Simulation summary

- Ag2VO3F (space group P21/c): r²SCAN stiffness matrix element C11 92.5 GPa, stiffness matrix element C12 69.0 GPa, stiffness matrix element C13 66.0 GPa, stiffness matrix element C22 119 GPa, stiffness matrix element C23 72.1 GPa, stiffness matrix element C33 89.5 GPa
- La8Po3O8Se (space group P4/mmm): r²SCAN E_above_hull 6 meV atom⁻¹, atomization energy per atom 6.41 eV atom⁻¹, density 7.16 g/cm3, formation energy with SOC -3.213 eV atom⁻¹
- amorphous In–Ga–Zn–O (14.3 at.% In, 14.3 at.% Ga, 14.3 at.% Zn and 57.1 at.% O), point defect In_Ga, mean over sites, Fermi level at the valence band's top, against tetragonal In and α-Ga: r²SCAN (remark: the same calculation in HSE06 failed its lab check; a learned potential made the glass) E_f (q = +1) 1.40 eV, E_f (q = 0) 1.24 eV
- NiAgAl2 (space group Fm-3m): GAM elastic constant C44 91.95 GPa, ν_VRH 0.324
- MgCdPd3Si (space group R3m), +1.6% uniaxial strain along [1-100], other dimensions held: MACE-MPA-0 (machine-learned potential) min. optical phonon freq. at Γ (imag. as negative) -39.07 1/cm
- Y5Co2B6 (space group R-3m): r²SCAN number of interstitial electrons per formula unit 0.90
- Li2FeScO4 (space group Imma): r²SCAN+U magnetization M 0.00 μ_B/atom
- ordered In0.6Al0.4P0.8Sb0.2 (space group R3m): r²SCAN+D3(BJ) effective mass of electrons 0.12 m0
- beta-cobalt monoaluminide: r²SCAN maximum phonon wavenumber 438 1/cm, arithmetic mean of the phonon frequencies 283 1/cm, equivalent Debye temperature for the first phonon frequency moment 543 K, largest phonon band gap 29 1/cm, zero-point vibrational energy (ZPVE) 52.6 meV atom⁻¹, isochoric specific heat capacity (298 K) 0.494 J/g·K; vs expt.: Debye temperature = 630 K (calorimetric, adiabatic low-temperature calorimetry)
- FeAu2 (space group C2/m): r²SCAN with spin–orbit coupling magnetocrystalline anisotropy constant 1.47 MJ/m³, MCA energy 0.44 meV per magnetic atom
- Sr7Bi2F10 (109) surface (space group I4/mmm): r²SCAN E_surf 0.49 J/m^2
- ordered In0.5Al0.5Sb (space group P3m1), (11-20)-plane biaxial strain: +1.5%: r²SCAN calculated direct gap E_g,dir 0.562 eV
- CaLaGaGe (space group Amm2): r²SCAN ε′(633 nm) 5.1, imaginary permittivity ε″ at 633 nm 15
- Ge impurity in Ti at T = 850 K: r²SCAN grain boundary segregation free energy -0.304 eV, lowest site segregation energy ΔE_seg -0.241 eV, change in crystal volume due to one solute atom -4.934 Å3
- LaMgAu2Ga2 (space group P-3m1): r²SCAN interband part of Im ε(ω) at a photon energy of 3 eV 12, interband part of Im ε(ω) at a photon energy of 5 eV 8.0
- Ti2InN(0001)/Al5C3N(0001): r²SCAN+rVV10 minimum interfacial distance 2.51 Å, interfacial dipole shift 2.07 eV